DFT results

ZnHg4SSe4 (space group Imm2, #44); PET-MAD-S 1.6 (machine-learned potential); volume 27 A^3/atom
B4AsN3 (space group P-43m, #215); HSE06 hybrid DFT; computed E_gap 1.6 eV
LiLaP4O12 (space group C2/c, #15), p-type conduction; r²SCAN+SOC (remark: The holes are so heavy that they may hop rather than move in bands, which the calculation assumes); maximum power factor per unit relaxation time (PF/τ) at 300 K 3.5 ×10¹⁰ W/(m K² s); maximum power factor per unit relaxation time (PF/τ) at 600 K 3.8 ×10¹⁰ W/(m K² s); maximum power factor per unit relaxation time (PF/τ) at 900 K 3.7 ×10¹⁰ W/(m K² s)
UNCl (space group P4/nmm, #129); r2SCAN meta-GGA (remark: doubtful); DOS near E_F (about ±0.2 eV) 0.520 states/eV per atom; spin polarisation of the electronic states near the Fermi level 100 %
ScWTcOs (space group F-43m, #216); r2SCAN meta-GGA; formation energy from the elements -0.3 eV atom⁻¹
CaPbF6 (space group Fm-3m, #225), external pressure of 6 GPa; G0W0+BSE; binding energy of the lowest zero-momentum exciton 3.034 eV; energy of the lowest optically active exciton 5.702 eV; n at 589 nm including e–h interaction 1.450
orthorhombic BaSi2 (space group Pnma, #62), under uniaxial strain of -1% in the [010] direction; CAM-B3LYP; computed E_gap 4.2 eV [experiment: unstrained BaSi2 (orthorhombic BaSi2 type, Pnma): band gap = 1.3 eV (300 K, indirect)]
Y3Co2B2N3 (space group I4/mmm, #139); r2SCAN meta-GGA; real part of the dielectric constant at a wavelength of 633 nm 6.0; ε_2 at 633 nm 9.8
MgPtSc2O6 (space group R-3, #148); r2SCAN meta-GGA; energy above the convex hull 105 meV per atom; cohesive energy 5.89 eV atom⁻¹; ρ_calc 5.91 g cm⁻³; ΔE_f with SOC -2.647 eV atom⁻¹
CaMgPd2 (space group Fm-3m, #225), (311) facet; r2SCAN meta-GGA; electron work function 2.9 eV
Cs3Rb2AuBi2 (space group R-3m, #166); HSE06 hybrid DFT; computed E_gap 1.1 eV
Y2CuAg (space group Fm-3m); r2SCAN meta-GGA; imaginary part of the dielectric constant due to interband transitions at 3 eV 6.1; imaginary part of the dielectric constant due to interband transitions at 5 eV 6.4
Ca2Pt3O8 (space group R-3m, #166), vacant O site (VO), Wyckoff site 6c, atomic coordinates 0, 0, 0.1; HSE06 hybrid DFT (remark: further charges may be stable); transition level ε(0/-) measured from the VBM 1.57 eV; transition level ε(0/-) measured down from the CBM 1.34 eV; transition level ε(-/2-) measured from the VBM 1.91 eV; transition level ε(-/2-) measured down from the CBM 1.00 eV
La2MgGa7 (space group P-4m2, #115); r2SCAN meta-GGA; Δ_SC 0.59 meV; superconducting gap spread 20 %; London magnetic penetration depth 61 nm; superconducting coherence length 110 nm; renormalized Sommerfeld coefficient γ_0(1 + λ_ep) 22 mJ/(K² mol of formula units); total density of states at E_F (spin up + spin down) 0.53 per eV per atom
PtTe (space group Cmcm, #63); HSE06 hybrid DFT; computed E_gap with SO coupling 0.00 eV [experiment: PtTe (orthorhombic): band gap = 0 eV (a metal, no gap)]
ZrAs2 (space group Pnma, #62); r2SCAN meta-GGA; average atomic basin volume of zirconium from Bader analysis 13.7 Å^3; average atomic basin volume of arsenic from Bader analysis 21.9 Å^3
ZrSe3 (space group P21/m); HSE06 hybrid DFT; computed minimum direct energy gap 1.38 eV; computed E_gap with SO coupling 0.98 eV [experiment: band gap = 1.1 eV (single crystal, 295 K, optical absorption)]
Y3AlC (space group Pm-3m), (110) surface, ending in half a plane of Y over YAlC; r2SCAN meta-GGA; Δz of surface Y (positive away from the slab center) -0.47 angstrom
Mo2Ir2PtB5 (space group Imm2, #44); r2SCAN meta-GGA; density of states at the Fermi level with spin-orbit coupling 0.39 per eV per atom
LaAgCdAs2 (space group P3m1, #156); r²SCAN shifted to the HSE06 gap; real part of the refractive index at 589 nm with the electric field perpendicular to c 5.14; c-axis refractive index at 589 nm 5.53
C5H8N4O2 (space group Pca21, #29); r²SCAN+rVV10 shifted to the HSE06 gap; n_a(589 nm) 1.70; refractive index n_b at 589 nm 1.71; c-axis refractive index at 589 nm 1.52
MgNiO3 (space group R-3, #148); r²SCAN+U; computed minimum direct energy gap 1.94 eV
In3Al (space group P4/mmm); r2SCAN meta-GGA; abs. cross section per particle volume (small sphere in water, 400–700 nm) 2.4 μm²/μm³; abs. cross section per particle volume (small sphere in water, 700–1350 nm) 0.67 μm²/μm³
Li9BiSb2 (space group Immm, #71), (001) facet, 13.9 Å thick layer; WC; computed smallest direct gap 0.897 eV